The first ionization energy is 524 kJ/mol for Lu, 659 kJ/mol for Hf, 728 kJ/mol for Ta and 759 kJ/mol for W.